Simulation summary

triclinic O17V9 in P-1, triclinic, +1.5% equibiaxial strain in (001)
functional: r2SCAN
lattice constant a: 5.488 Å
lattice constant b: 7.098 Å
lattice constant c: 14.35 Å
density: 4.636 g/cm³
strain normal to the (001) plane: -1.103 %
experiment: O17V9 (P-1): a = 5.422, b = 7.014, c = 14.525 Å (single crystal, single-crystal X-ray diffraction, on the paper's own axes)

lacunar spinel GaSe8V4 in F-43m, cubic
functional: vdW-DF2
lattice constant a: 10.579 Å
experiment: a = 10.135 Å (diffraction)

monoclinic MoS6W2 in Cm, monoclinic
functional: r2SCAN+D3(BJ)
lattice constant a: 5.495 Å
lattice constant b: 9.517 Å
lattice constant c: 6.431 Å
density: 6.758 g/cm³
mean distance to the nearest neighbour: 2.402 Å
β of the conventional cell: 106.6 °

tetragonal Ag4O5Te in I4/m, tetragonal
functional: r2SCAN
lattice constant a: 8.394 Å
lattice constant c: 3.902 Å
density: 7.720 g/cm³
mean distance to the nearest neighbour: 2.085 Å
shortest distance between two atoms: 1.928 Å

macedonite (lead titanate)
functional: BLYP
remark: it relaxed far from the starting structure
lattice constant a: 3.862 Å
lattice constant c: 5.040 Å
experiment: a = 3.901, c = 4.15 Å (300 K, synchrotron powder XRD)

tetragonal CoSn4 in P4/nbm, tetragonal, +0.5% equibiaxial strain in (001)
functional: PBEsol
lattice constant a: 6.192 Å
lattice constant c: 5.686 Å
density: 8.130 g/cm³
mean distance to the nearest neighbour: 2.675 Å
shortest distance from Co to its first shell of neighbours: 2.675 Å
longest distance from Co to its first shell of neighbours: 2.675 Å

tetragonal BaCuLaO4 in I4mm, tetragonal
functional: r2SCAN
lattice constant a: 3.901 Å
lattice constant c: 12.90 Å

Pd8TeS in P-4, -1.6% biaxial strain in the (001) plane
functional: r2SCAN
lattice constant a: 5.208 Å
lattice constant c: 5.866 Å
density: 10.55 g/cm³
mean distance to the nearest neighbour: 2.422 Å
shortest distance from S to its first shell of neighbours: 2.380 Å
longest distance from S to its first shell of neighbours: 2.443 Å

Sc3Ni in Cmcm, -4.5% biaxial strain in the (001) plane
functional: r2SCAN
lattice constant a: 3.176 Å
lattice constant b: 10.68 Å
lattice constant c: 9.358 Å
density: 4.052 g/cm³
mean distance to the nearest neighbour: 2.559 Å
shortest distance from Sc to its first shell of neighbours: 2.542 Å

hcp nickel in P63/mmc, hexagonal, +3% [0001] uniaxial strain
functional: PBEsol
lattice constant a: 2.428 Å
lattice constant c: 4.135 Å
density: 9.231 g/cm³
mean distance to the nearest neighbour: 2.428 Å
shortest distance from Ni to its first shell of neighbours: 2.428 Å
longest distance from Ni to its first shell of neighbours: 2.498 Å
experiment: unstrained Ni (fcc, Fm-3m): density = 8.9 g/cm³ (298 K); unstrained Ni (α, hcp, P63/mmc): a = 2.495, c = 4.088 Å (298 K)

orthorhombic CClN in Pmmn, orthorhombic, P = 3 GPa
functional: HSE06+D3
lattice constant a: 3.538 Å
lattice constant b: 5.224 Å
lattice constant c: 5.503 Å
density: 2.007 g/cm³
mean distance to the nearest neighbour: 1.303 Å
shortest distance from C to its first shell of neighbours: 1.156 Å
experiment: CClN (Pmmn): a = 3.977, b = 5.684, c = 5.74 Å (diffraction, on the paper's own axes)

C15 ZrZn2 in Fd-3m
functional: vdW-DF3-opt2
lattice constant a: 7.334 Å
experiment: a = 7.396 Å (C15 Cu2Mg type)

Ga5AlP2As4 in R3, +1.2% uniaxial strain along [1-100]
functional: HSE06
lattice constant a: 6.906 Å
lattice constant c: 19.52 Å
density: 4.592 g/cm³
mean distance to the nearest neighbour: 2.411 Å
shortest distance from P to its first shell of neighbours: 2.387 Å
longest distance from P to its first shell of neighbours: 2.402 Å

Ruddlesden–Popper Sr3Ti2O7 in I4/mmm
functional: revTPSS
lattice constant a: 3.911 Å
lattice constant c: 20.369 Å
experiment: a = 3.902, c = 20.371 Å (powder, X-ray diffraction)

Ta2CoAl3 in P63/mmc
functional: PBEsol
lattice constant a: 5.063 Å
lattice constant c: 7.769 Å
density: 9.661 g/cm³
mean distance to the nearest neighbour: 2.563 Å
shortest distance between two atoms: 2.432 Å

tetragonal Cl2CrF4La in I4/mmm, tetragonal
functional: PBEsol
lattice constant a: 5.927 Å
lattice constant c: 10.19 Å
density: 3.133 g/cm³
mean distance to the nearest neighbour: 2.055 Å
shortest distance from Cl to its first shell of neighbours: 2.316 Å
longest distance from Cl to its first shell of neighbours: 2.316 Å